First-principles data

1. Au<sub>2</sub>Mg<sub>5</sub>Y in Immm, no. 71: r2SCAN spectral extent of optical hyperbolicity 0.00 eV, interband ε<sub>2</sub> averaged over 800–2500 nm 37
2. BiMnO<sub>5</sub>P in P-1, no. 2: r2SCAN+U logarithmic derivative of the magnetic moment with respect to volume 0.03, bulk modulus B 63.7 GPa
3. CsNa<sub>2</sub>Cl<sub>3</sub>·2H<sub>2</sub>O in C2/c, no. 15: r2SCAN effective hole mass m<sub>h</sub> along the reciprocal axis a* 1.0 m_0
4. Sn<sub>15</sub>RhMg<sub>7</sub>TlO<sub>40</sub> in P1, no. 1: HSE06 computed electronic band gap E<sub>g</sub> with SOC included 1.69 eV, density 5.77 g/cm3, decomposition energy (negative if stable) 68 meV atom⁻¹
5. Cu<sub>7</sub>Sr<sub>2</sub> in R-3m, no. 166: r2SCAN σ<sub>abs</sub>/V for a small spherical nanoparticle in water at λ = 400–700 nm 28 μm²/μm³, σ<sub>abs</sub>/V for a small spherical nanoparticle in water at λ = 700–1350 nm 3.7 μm²/μm³
6. PtYCa<sub>2</sub> in Amm2, no. 38: r2SCAN stiffness matrix element C<sub>44</sub> 21.8 GPa, stiffness matrix element C<sub>55</sub> 17.4 GPa, stiffness matrix element C<sub>66</sub> 21.4 GPa
7. Fm-3m PtIn<sub>2</sub>(111) contact to P2<sub>1</sub>/c Ba<sub>2</sub>Bi<sub>2</sub>O<sub>5</sub>(10-1): r2SCAN+rVV10 with HSE06 band edges (remark: this method failed a lab check: a barrier's change between two metals on one substrate) φ<sub>Bn</sub> 0.243 eV, φ<sub>Bp</sub> 2.49 eV
8. (1-11) C<sub>20</sub>H<sub>24</sub>N<sub>2</sub>O<sub>14</sub>Rb<sub>2</sub> surface in P-1, no. 2, outermost layer H (out of HO<sub>2</sub>), subsurface a half layer of H, HO, HO, 2 O (out of HO<sub>2</sub>) and H, from the bulk band edges: HSE06 surface electron affinity χ 3.44 eV
9. SnGe<sub>4</sub>Te<sub>4</sub>Se in R3m, no. 160: r2SCAN+rVV10 and r2SCAN maximum longitudinal piezoelectric stress coefficient 2.92 C/m2, highest longitudinal piezoelectric charge constant d 83.8 pC/N, maximum shear piezoelectric response d<sub>shear</sub> 161 pC/N, hydrostatic piezoelectric strain coefficient (magnitude) 40.9 pC/N, max. longitudinal piezo voltage constant g 134 mV m/N, highest thickness coupling coefficient k_t² 23.4 %
10. W<sub>2</sub>CuTmO<sub>8</sub> in P2/c, no. 13: an optimally tuned hybrid (remark: 4f levels left out) computed E<sub>gap</sub> 2.48 eV
11. CdNd<sub>2</sub>Ge<sub>2</sub> in P4/mbm, no. 127: r2SCAN CIELAB lightness L* 76, a* coordinate in CIELAB color space 2, CIELAB yellow-blue coordinate b* -2, metric chroma C*<sub>ab</sub> 3
12. Cu<sub>5</sub>Ir<sub>2</sub> in R-3m, no. 166, keeping the Co<sub>2</sub>Cu<sub>5</sub> lattice: r2SCAN electronic density of states near the Fermi level (within about 0.2 eV) 0.465 states/eV per atom
13. Ti4CBi2 in I4/mmm: r2SCAN enthalpy of formation -0.46 eV atom⁻¹
14. AlGaCu<sub>2</sub>Se<sub>2</sub>S<sub>2</sub> in C2, no. 5, nitrogen at the selenium position, under the most favorable growth conditions for the defect: r2SCAN with HSE06 band edges (remark: further charges may be stable) E<sub>f</sub>(q = 0, E<sub>F</sub> = E<sub>VBM</sub>) 2.38 eV, E<sub>f</sub>(q = -1, E<sub>F</sub> = E<sub>VBM</sub>) 2.84 eV
15. ErNi2Ge2 in I4/mmm: r2SCAN CIELAB lightness L* 69, metric chroma C*<sub>ab</sub> 3
16. PtRuFeNb in Pmmm, no. 47: r2SCAN magnetic moment on the niobium atom -0.38 Bohr magnetons, magnetic moment on the iron atom 2.91 Bohr magnetons, magnetic moment on the ruthenium atom 0.35 Bohr magnetons, magnetic moment on the platinum atom 0.08 Bohr magnetons
17. InK<sub>2</sub>RbBr<sub>4</sub> in P2/m, no. 10: r2SCAN+rVV10 electron mass parallel to the b-axis 0.44 m_0, m<sub>e</sub>* at 2° from the ab-plane normal 0.63 m_0, electron effective mass along a direction 2° from [100] 1.3 m_0
18. MoV<sub>4</sub>C<sub>4</sub> in I4/m, no. 87: HSE06 average volume per atom 9.8 Å3/atom
19. ZnCd<sub>3</sub>O<sub>4</sub> in P-43m, no. 215: r2SCAN lowest zone-centre optic mode frequency (negative when imaginary) 74.99 cm⁻¹
20. CoAg<sub>2</sub>GeSe<sub>4</sub> in Pmn2<sub>1</sub>, no. 31, ↑↑↓↓ spin order: LDA (remark: doubtful: this method may have relaxed the cell to another structure than the given one) electronic density of states near the Fermi level (within about 0.4 eV) 0.579 states/eV per atom, largest local magnetic moment (spin contribution) 1.547 Bohr magnetons, total energy relative to the calculation initialised with parallel magnetic moments -25.89 meV per Co atom
21. o-hafnia in Pca2<sub>1</sub>, no. 29, complex of tantalum at the hafnium position and scandium at the hafnium position: HSE06 (remark: some electrons of Sc_Hf–Ta_Hf(-6) may be the host's own; Sc_Hf–Ta_Hf(-6) may not be converged; some electrons of Sc_Hf–Ta_Hf(-8) may be the host's own; Sc_Hf–Ta_Hf(-8) may not be converged) (8−/6−) thermodynamic transition level above the valence band edge 5.93 eV, (8−/6−) thermodynamic transition level below the conduction band edge 0.15 eV
22. sodium monophosphide (NaP) in P2<sub>1</sub>2<sub>1</sub>2<sub>1</sub>, no. 19: r2SCAN (remark: without LO-TO splitting) top zone-centre optical mode 396 cm⁻¹
23. 413 MAX phase Ti<sub>4</sub>AlN<sub>3</sub>: RPBE average volume per atom 11.6 Å3/atom; vs experiment: volume = 11.33 Å³/atom (diffraction)
24. Y5AgSn3 in P63/mcm: r2SCAN Y 4d projected DOS at the Fermi level (states/eV per Y atom) 0.91, Ag 4d projected DOS at the Fermi level (states/eV per Ag atom) 0.029, Sn 5s projected DOS at the Fermi level (states/eV per Sn atom) 0.009, Sn 5p projected DOS at the Fermi level (states/eV per Sn atom) 0.12
25. α-germanium telluride in R3m, no. 160, (0001) in-plane biaxial strain of -0.5%: r2SCAN (remark: without LO-TO splitting) top zone-centre optical mode 161 cm⁻¹; vs experiment: unstrained GeTe (rhombohedral, R3m): highest zone-centre phonon = 123 cm⁻¹ (A1 mode, Raman)
26. RhW<sub>2</sub>Ta in Fm-3m, no. 225: PBEsol (remark: without LO-TO splitting) top zone-centre optical mode 190 cm⁻¹
27. columbite-type magnesium metavanadate, aluminum at the magnesium position: r2SCAN with HSE06 band edges (remark: further charges may be stable) E<sub>ZPL</sub> (hole capture, initial charge 0) 2.88 eV, Franck-Condon shift d<sub>FC</sub> for capture of a hole by a center of charge 0 0.66 eV, mean phonon energy of the q → q + 1 hole-capture transition with q = 0 79 meV, lower bound on the Huang–Rhys factor S for hole capture in charge state 0 8.3, classical nonradiative hole-trapping barrier (defect charge 0 before capture) 1.88 eV, emission peak energy for radiative hole capture in charge state 0 2.23 eV
28. ScMg<sub>4</sub>Sr in F-43m, no. 216, under uniaxial strain of +2.4% in the [110] direction: BEEF-vdW average volume per atom 27.4 Å3/atom
29. Mo<sub>2</sub>NaK<sub>3</sub>O<sub>8</sub> in C2/c, no. 15: r2SCAN stiffness matrix element C<sub>11</sub> 45.7 GPa, stiffness matrix element C<sub>12</sub> 25.8 GPa, stiffness matrix element C<sub>13</sub> 9.4 GPa, stiffness matrix element C<sub>22</sub> 57.9 GPa, stiffness matrix element C<sub>23</sub> 16.3 GPa, stiffness matrix element C<sub>33</sub> 80.2 GPa
30. Ga<sub>2</sub>PdLa<sub>8</sub> in C2/m, no. 12: r2SCAN shear elastic modulus 14.8 GPa, elastic modulus 39.4 GPa, Poisson coefficient 0.33, density 6.68 g/cm3, bulk modulus B 38.1 GPa, universal anisotropy factor A<sub>U</sub> 0.97
31. Zn<sub>12</sub>Au<sub>7</sub>Ca<sub>2</sub> in P-6, no. 174: r2SCAN stiffness matrix element C<sub>11</sub> 99.3 GPa, stiffness matrix element C<sub>12</sub> 74.9 GPa, stiffness matrix element C<sub>13</sub> 87.1 GPa, stiffness matrix element C<sub>33</sub> 104 GPa, stiffness matrix element C<sub>44</sub> 27.8 GPa
32. ZnPb<sub>5</sub>Se<sub>6</sub> in C2/m, no. 12, under uniaxial strain of +3% in the [001] direction: SCAN+rVV10 computed direct band gap 0.878 eV